Computed values

According to r²SCAN, PaTh3La3O13 [R3, #146] has a computed band gap of 3.8 eV.
At the HSE level, PtRb2CsO4 [Immm, #71] shows a computed band gap of 2.2 eV.
According to r²SCAN, Co5Au3 [Cmmm] has a computed band gap of 0.0 eV.
According to HSE, Cd2SiO4 [Pnma, #62] has a computed band gap of 3.5 eV.
According to HSE, V2WO8 [Cm] has a computed band gap of 2.7 eV.
According to HSE, peretaite (CaSb4O4(SO4)2(OH)2·2H2O) has a computed band gap of 4.9 eV.
At the HSE level, Ti4Bi2NaKO12 [Amm2, #38] shows a computed band gap of 4.0 eV.
At the G0W0 with spin-orbit coupling level, AlGa2N3 [Cmc21, #36] shows a computed band gap of 4.4 eV. When AlGa2N3 (alloy, P63mc) is measured, the band gap is 4.09 eV (film, photoluminescence peak).
According to r²SCAN, BiAlS2 [P2/c] has a computed band gap of 0.0 eV.
According to LAK, AuRb3I2 [Immm, #71] has a computed band gap of 3.7 eV.
At the HSE level, RhScBa3O6 [R-3c, #167] shows a computed band gap of 4.0 eV.
At the r²SCAN level, CsLiSe [Cmcm] shows a computed band gap of 2.4 eV.